hybrid DFT (HSE06) gives Ag5LaF8 [I-4m2] a calculated minimum direct band gap of 2.90 eV and a calculated band gap including spin-orbit coupling of 2.62 eV. DFT (r2SCAN) predicts that PbNa [I4_1/acd] has an average QTAIM atomic volume of Na of 12.2 Å^3 and an average QTAIM atomic volume of Pb of 50.4 Å^3. DFT (r2SCAN) predicts that CeAsO4Cl [C2/m] has an energy above hull (E_hull) of 0.0 meV/atom, a crystal binding energy relative to isolated atoms of 5.07 eV atom⁻¹ and a density of 4.55 g/cm3. r2SCAN+U predicts that CoSr2O2Cl2 [I4/mmm] (at 600 K) has a frequency at which the normalised accumulated lattice thermal conductivity for 100 nm crystallites reaches 50% of 78 cm^-1 and a frequency at which the normalised accumulated lattice thermal conductivity for 100 nm crystallites reaches 90% of 299 cm^-1. hybrid DFT (HSE06) predicts that PtSe2O8 [C2/m] (on the lattice of PtS2O8) has a calculated minimum direct energy gap of 3.694 eV. r2SCAN+SOC predicts that wurtzite GaAs [P63mc] (remark: The undoped crystal's own electrons and holes change the coefficient by 10 μV/K or more up to 10¹⁸ per cm³ at 900 K, and the second set's often at heavier doping and lower temperature too. Those values hang on the gap, and on giving electrons and holes the same relaxation time. r2SCAN usually makes a gap too narrow. HSE06 gives these bands a gap of 1.23 eV) has a S (undoped, τ ∝ 1/DOS, 600 K) of -708 uV/K and a S (undoped, τ ∝ 1/DOS, 900 K) of -474 uV/K. DFT (r2SCAN) gives CoSr3N3 [Cmcm] (remark: doubtful) a me* of 2.75 m_e. r2SCAN+U gives FeBaF6 [R-3m] a total magnetic moment per atom of 0.50 μB/atom. r2SCAN+rVV10 predicts that SnAl2Te [I-42d] has an average QTAIM atomic volume of Al of 12.3 Å^3, an average QTAIM atomic volume of Sn of 47.9 Å^3 and an average QTAIM atomic volume of Te of 47.6 Å^3. r2SCAN+U gives VMg2O3 [P-3m1] (remark: without scattering by spins) a BTE-calculated LTC along the a axis at 300 K using r2SCAN+U of 31.04 W/m·K, a κ_lat,b (300 K, BTE, r²SCAN+U) of 31.04 W/m·K, a lattice thermal conductivity along the c axis at 300 K (BTE, r2SCAN+U) of 22.47 W/m·K, a maximum directional κL at 300 K from the r2SCAN+U phonon Boltzmann transport equation of 31.04 W/m·K and a κl,avg (300 K, isotopically pure, BTE, r²SCAN+U) of 30.22 W/m·K. DFT (r2SCAN) gives Dy2OS2 [Pnma] (at 300 K) a frequency at which the normalised accumulated lattice thermal conductivity for 100 nm crystallites reaches 50% of 62 cm^-1 and a frequency at which the normalised accumulated lattice thermal conductivity for 100 nm crystallites reaches 90% of 196 cm^-1. DFT (r2SCAN) predicts that Cu6Ni6La [Immm] has a reflectance at 450 nm of 52 %, a reflectance at 550 nm of 56 %, a reflectance at 633 nm of 57 % and a reflectance at 650 nm of 58 %. r2SCAN with HSE06 band edges gives a vacancy on the N sublattice in Al7BN8 [Cm] (site 2a at 0.42 0 0.67) a full width at half maximum of the emission band at 300 K for electron capture at charge +2 of 0.69 eV. DFT (r2SCAN) predicts that Rh2Th [P6_3/mmc] has a volume-normalised absorption cross-section of a small spherical particle in water over 400–700 nm of 8.9 μm²/μm³ and a volume-normalised absorption cross-section of a small spherical particle in water over 700–1350 nm of 2.8 μm²/μm³. r2SCAN+U predicts that VMgP2O7 [P-1] has a rigidity modulus of 57.0 GPa, a modulus of elasticity of 140 GPa, a negative ratio of transverse to axial strain of 0.23, a density of 3.41 g/cm3, a bulk modulus −V(∂P/∂V) of 79.6 GPa and a universal anisotropy index A^U of 1.1. DFT (r2SCAN) predicts that ZnGeF6 (zinc hexafluorogermanate) [P-31c] (at 600 K) has a force from third-order IFCs as % of that from second-order IFCs at classical thermal displacements of 24, a percent 4-phonon contribution to τ⁻¹ of heat-carrying phonons of 16 and a tunnelling contribution as a percentage of thermal conductivity of 22. r2SCAN+U gives Mn2Sr3O8 [R-3m] a valence-band separation Ev1 − Ev2 within the VBM spin channel of 0.01 eV. DFT (r2SCAN) predicts that chalcopyrite zinc silicon arsenide has a one-dimensional r.m.s. amplitude of vibration of zinc atoms at 298 K of 0.102 angstrom, a one-dimensional r.m.s. amplitude of vibration of silicon atoms at 298 K of 0.082 angstrom and a one-dimensional r.m.s. amplitude of vibration of arsenic atoms at 298 K of 0.083 angstrom. r2SCAN+rVV10 with HSE06 band edges predicts that Pm-3n Nb3Ge(100) on P21/c La2SiO5(100) (remark: this method failed a lab check: a barrier's change between two metals on one substrate) has an Ec − EF at the interface of 2.22 eV and an EF − Ev at the interface of 4.02 eV. DFT (r2SCAN) predicts that Cu7Ni3 [C2/m] has a formation enthalpy of 0.04 eV atom⁻¹. DFT (r2SCAN) predicts that LaPdCuSn2 [P21/m] has a Cu–Sn nearest-neighbor distance of 2.60 angstrom, a Pd–Sn nearest-neighbor distance of 2.64 angstrom and a La–Cu nearest-neighbor distance of 3.24 angstrom. optB88-vdW predicts that NaCaB5O6(OH)6·5H2O [P-1] has a volume per atom of 8.4 A^3/atom. Experimentally, it has a volume of 8.61 Å³/atom (diffraction). DFT (LDA) predicts that Ba2Mg4Au2ZnCd [P4mm] (1 + 1 superlattice) (remark: doubtful: it includes the strain energy of another functional's geometry) has a formation enthalpy of -0.39 eV atom⁻¹. DFT (r2SCAN) gives CoRuS4 [P21/c] a d(log moment)/d(log volume) of 1.49 and a bulk modulus −V(∂P/∂V) of 141 GPa. DFT (r2SCAN) predicts that the (0 0 1) surface plane of Sn3GaBa2 [Cm] (terminated by Ga over Ba) has a work function Φ of 3.13 eV. r2SCAN+rVV10 gives monolayer WS2 on Al(110) a work of adhesion W_adh for rigid separation of 0.550 J m⁻², a sheet-to-surface distance of 2.554 angstrom and a work function Φ of the contact of 3.991 eV. DFT (r2SCAN) predicts that Dy2Fe12P7 [Pm] has a B0 of 125 GPa. DFT (r2SCAN) predicts that largely disordered Tl3Mo on amorphous HfO2 with 2 O/nm² between them (remark: a learned potential made the glass; this method failed its lab check) has an effective work function of 4.381 eV. DFT (r2SCAN) gives the (21-34) surface plane of YGd3O6 [R-3] (terminated by GdO2 over Gd, from the bulk band edges) a surface ionization potential (IP) of 5.12 eV. DFT (r2SCAN) gives RhLa4LiO8 [Cmmm] a Néel temperature of 19 K, a mean-field transition temperature TMF of 47 K, an asymptotic Curie temperature of -45 K, a magnon bandwidth of 12 meV and a fastest spin-wave speed of 8.6 km/s. DFT (r2SCAN) predicts that Sn6Fe6Y [Immm] has an elastic tensor component C11 of 198 GPa, an elastic tensor component C12 of 41.3 GPa, an elastic tensor component C13 of 60.2 GPa, an elastic tensor component C22 of 244 GPa, an elastic tensor component C23 of 45.1 GPa and an elastic tensor component C33 of 196 GPa. DSH gives IrTiP [F-43m] a calculated E_gap of 1.66 eV.